Simulation summary

When zircon-type CaCrO<sub>4</sub> is calculated with r2SCAN, the directional harmonic mean hole mass ⟨1/m<sub>h</sub>*⟩⁻¹ is 4.735 m0. We ran PBEsol with the coupling to phonons on rhodium copper hydride (Rh<sub>2</sub>CuH<sub>3</sub>) (space group No. 164) and found that its Sommerfeld coefficient is 7.85 mJ/(mol K²). When Mg2AsCl (space group P3m1) is calculated with MACE-MPA-0+D3(BJ) (machine-learned potential), the lowest optical phonon frequency at Γ (imaginary shown as negative) is 82.61 cm^-1. When scandium tungsten rhenium boride (ScW<sub>3</sub>Re<sub>2</sub>B<sub>4</sub>) (space group No. 47) is calculated with r2SCAN, the V/N is 12 Å³ per atom. We ran r2SCAN+rVV10 on silver zinc gallium telluride (AgZn<sub>2</sub>GaTe<sub>4</sub>) (space group No. 31) and found that its electron DOS mass is 0.11 m0, its lightest principal electron mass is 0.10 m0, its heaviest principal electron mass is 0.13 m0, its vertical energy gap from the conduction band edge to the next band up is 0.36 eV, its hole DOS mass is 0.83 m0 and its effective hole mass m<sub>h</sub>* along the direction of smallest mass is 0.45 m0. We ran PET-OMat-S (machine-learned potential) on NiAg<sub>2</sub>Al intermetallic (space group No. 216) (constrained to the NiCu<sub>2</sub>Al lattice) and found that its elastic constant C<sub>11</sub> is 356.6 GPa, its elastic constant C<sub>12</sub> is 361.1 GPa and its elastic constant C<sub>44</sub> is 125.8 GPa. We ran r2SCAN on gadolinium scandium sulfide (Gd<sub>3</sub>Sc<sub>2</sub>S<sub>7</sub>) (space group No. 12) and found that its volumetric mass density is 5.03 g/cm³, its ΔE vs. competing phases is 10 meV atom⁻¹, its cohesive energy E<sub>c</sub> is 5.70 eV/atom and its D(E<sub>F</sub>) is 0.13 per eV per atom. We ran PBE on Ti2PTe2 (space group R-3m) and found that its net spin moment is 0.0 μB/atom. When Hf<sub>2</sub>TiCN<sub>2</sub> (space group No. 156) is calculated with PBEsol, the electron-phonon resistivity at 300 K is 17 μΩ cm. When Ni<sub>3</sub>Fe<sub>2</sub>Te<sub>2</sub>O<sub>12</sub> (space group No. 1) is calculated with r2SCAN, the ΔH<sub>f</sub> is -1.2 eV/atom. We ran r2SCAN on YB2C2 (space group P4/mbm) and found that its RMS Fermi velocity v<sub>F</sub>,rms is 7.59 10⁵ m/s. When NiAuTe2 (space group P-3m1) (no spin) is calculated with r2SCAN, the computed energy band gap is 0.0 eV. We ran r2SCAN+rVV10 on potassium silver arsenide (K<sub>3</sub>Ag<sub>3</sub>As<sub>2</sub>) (space group No. 166) and found that its volumetric mass density is 4.56 g/cm³, its ΔE vs. competing phases is -31 meV atom⁻¹ and its cohesive energy E<sub>c</sub> is 2.72 eV/atom. When wurtzite LiBr (space group P63mc) is calculated with PBEsol, the ε(0) is 5. When LiBr (NaCl structure, Fm-3m) is measured, the static permittivity is 13.28 (300 K). We ran r2SCAN on Al<sub>2</sub>SiO<sub>5</sub> (space group No. 44) and found that its ΔH<sub>f</sub> is -3.0 eV/atom. When Al2SiO5 (sillimanite, Pnma) is measured, the formation enthalpy is -2586.1 kJ/mol, or -3.3504 eV/atom (298.15 K). We ran r2SCAN on BaBePH (space group No. 156) and found that its position of the strongest infrared absorption line is 1055 cm^-1, its band strength A of the most intense infrared absorption is 2216 km/mol per formula unit, its volume-normalised total infrared band strength is 80.64 km/mol per Å³, its fraction of the total IR intensity in the strongest line is 39 % and its ω<sub>max</sub>(Γ) without LO-TO splitting is 1522 cm^-1. We ran PBEsol, fully quasi-harmonic on MoAsP (space group No. 36) and found that its PBEsol orientation-averaged coefficient of linear thermal expansion α at room temperature in the full quasiharmonic approximation is 6.5 10⁻⁶/K. We ran r2SCAN+rVV10 on RbAgB<sub>2</sub>Se<sub>4</sub> (space group No. 10) and found that its ΔH<sub>f</sub> is -0.4 eV/atom. When Bi2BrCl (space group C2/m) is calculated with optB86b-vdW, the net spin moment is 0.0 μB/atom. We ran PBE on the Y<sub>3</sub>Si<sub>5</sub>/Si interface with 3/3 ML Sn in plane 1 and a doping concentration of 2 × 10²⁰ cm⁻³ and found that its electron Schottky barrier is -0.0105 eV, its W<sub>sep</sub> is 2.56 J/m², its depth of the Fermi level E<sub>F</sub> inside the slab's energy bands is 0.010 eV and its log10 of the p-type specific contact resistivity is -8.03 Ω cm². When LiSr2NiN2 (space group Pmmm) is calculated with r2SCAN, the V/N is 17 Å³ per atom. When TmAuIn (space group P-62m) is calculated with PBE, the incompressibility is 87 GPa. We ran r2SCAN on Sr<sub>3</sub>SCl<sub>4</sub> (space group No. 186) and found that its V/N is 30 Å³ per atom. When Sr<sub>2</sub>Co(BO<sub>3</sub>)<sub>2</sub> (space group No. 12) is calculated with r2SCAN+U, the volumetric mass density is 4.65 g/cm³ and the ΔE vs. competing phases is -11 meV atom⁻¹. We ran PBE on ordered YHg<sub>0.5</sub>Zn<sub>1.5</sub> (space group No. 191) and found that its volumetric mass density is 7.45 g/cm³, its ΔE vs. competing phases is 1 meV atom⁻¹, its cohesive energy E<sub>c</sub> is 2.40 eV/atom and its D(E<sub>F</sub>) is 0.63 per eV per atom. We ran HSE06 on Li2BaSnSe4 (lithium barium tin selenide) (space group I-42m) and found that its computed direct gap E<sub>g</sub>^dir is 2.61 eV and its computed band gap including spin-orbit coupling is 2.60 eV. Measurements on it find a band gap of 2.18 eV (powder). We ran r2SCAN on magnesium cobalt phosphide (MgCo<sub>6</sub>P<sub>4</sub>) (space group No. 187) and found that its volumetric mass density is 6.79 g/cm³, its cohesive energy E<sub>c</sub> is 4.50 eV/atom and its D(E<sub>F</sub>) is 0.40 per eV per atom. We ran HSE06 on lithium aluminum phosphide (Li<sub>3</sub>AlP<sub>2</sub>) (space group No. 64) and found that its computed energy band gap is 2.2 eV. In experiments on it, the band gap is 2.45 eV (powder, UV-Vis reflectance). We ran r2SCAN+U on Ra2TiMoO6 (radium titanium molybdenum oxide) (space group I4/mmm) and found that its largest local moment is 1.08 Bohr magnetons, its magnetisation μ<sub>0M</sub> is 0.00 T and its magnetic energy difference ΔE = E<sub>other</sub> − E<sub>FM</sub> (lowest-energy other order) is -57 meV per magnetic atom. We ran PBE+D3(BJ) on a sheet of WSeS (space group P-3m1) (2 layers) and found that its energy of cleavage is 0.6 J/m². When YbMg<sub>2</sub>Bi<sub>2</sub> intermetallic (space group No. 164) is calculated with r2SCAN+rVV10, the net spin moment is 0.0 μB/atom. We ran HSE06 on Cu2ZnBr4 (space group I-42m) and found that its ΔH<sub>f</sub> is -0.8 eV/atom.